Simulation summary

1. FeB-type LaSi: PET-OMAD-S (machine-learned potential) B_0 66 GPa
2. 2H-CSi: DFT-PBEsol calculated VBM–CBM gap 2.12 eV [experiment: band gap 3.3 eV (2H, indirect)]
3. Ce3O8Th [No. 65]: DFT (r2SCAN) cell volume per atom 13.7 Å3/atom
4. MnRu2Te [Fm-3m]: DFT (r2SCAN) enthalpy of formation 0.00 eV atom⁻¹
5. B1 CaSe: DFT-PBEsol average lattice thermal conductivity at 300 K 15.18 W/m·K, isotopically pure lattice thermal conductivity κ_pure at 300 K, averaged over x, y and z 16.50 W/m·K
6. marcasite-type FeSe2 [No. 58]: hybrid DFT (HSE06) calculated min. direct gap 2.090 eV
7. AlB2-type B2Mn: DFT (r2SCAN) cell volume per atom 7.9 Å3/atom [experiment: volume 7.93 Å³/atom (diffraction)]
8. Br5In4Rb [No. 166]: r²SCAN+rVV10 net magnetic moment μ 0.00 μB per atom
9. AlCrO3 [No. 148]: r²SCAN+rVV10 ρ 4.67 g cm⁻³, formation energy ΔE_cp relative to the most competing phases 17 meV per atom, atomization energy per atom 6.12 eV atom⁻¹
10. CrF3 [No. 167]: r²SCAN+U+rVV10 ρ 4.03 g cm⁻³, formation energy ΔE_cp relative to the most competing phases -216 meV per atom [experiment: density 3.8 g/cm³ (288 to 298 K)]
11. AlRh [No. 194]: DFT-PBE density of electronic states g(E) within roughly 0.2 eV on either side of the Fermi level 0.663 states/eV per atom, avg. Fermi velocity v_F 5.097 10⁵ m/s
12. Dy2O2Te [No. 139]: hybrid DFT (HSE06) (remark: 4f levels left out) calculated VBM–CBM gap 1.70 eV
13. ordered Sc0.75In0.25N [No. 221]: DFT-PBE (remark: doubtful) ε(0) 71.1
14. rock-salt LaAs [Fm-3m]: DFT (LDA) cell volume per atom 27.9 Å3/atom [experiment: volume 29.09 Å³/atom (diffraction)]
15. skutterudite Ge3Rh2Se3: hybrid DFT (HSE06) calculated minimum direct energy gap 1.04 eV
16. CoLiO4V [No. 74]: DFT (r2SCAN) highest magnetic moment on any atom 2.52 Bohr magnetons, net magnetization 0.00 T, magnetic energy difference ΔE = E_other − E_FM (lowest-energy other order) -170 meV per magnetic atom
17. O6RbRu2 [No. 227]: DFT (r2SCAN) highest magnetic moment on any atom 1.04 Bohr magnetons, net magnetization 0.00 T, modulus of the electron spin polarization P(E_F) 0.0 %, magnetic energy difference ΔE = E_other − E_FM (lowest-energy other order) -51.8 meV per magnetic atom
18. rocksalt NZr, -2% biaxial strain in the (001) plane: DFT (r2SCAN) ρ(300 K) 13.0 micro-ohm cm [experiment: unstrained NZr (rock-salt, Fm-3m): resistivity 13.6 μΩ cm (bulk, approximate)]
19. K2MnO2 [No. 71]: DFT (r2SCAN) magnetic energy difference ΔE = E_other − E_FM (lowest-energy other order) -40 meV per magnetic atom
20. zincblende SZn [No. 216], +0.75% uniaxial strain along [111]: GW (G₀W₀@PBE) calculated VBM–CBM gap 3.35 eV [experiment: SZn (sphalerite, F-43m): band gap 3.8 eV (p-type)]
21. wurtzite BP [No. 186]: vdW-DF-cx cell volume per atom 11.9 Å3/atom [experiment: BP (F-43m): volume 11.68 Å³/atom (diffraction)]
22. Cl3OW [No. 113]: r²SCAN+U+rVV10 calculated minimum direct energy gap 1.25 eV
23. La2S3 [No. 164]: DFT-PBEsol (remark: without LO-TO splitting) maximum zone-center phonon frequency (no LO-TO splitting) 268 cm⁻¹
24. BaF4Mg [No. 36]: r²SCAN+rVV10 enthalpy of formation -4.06 eV atom⁻¹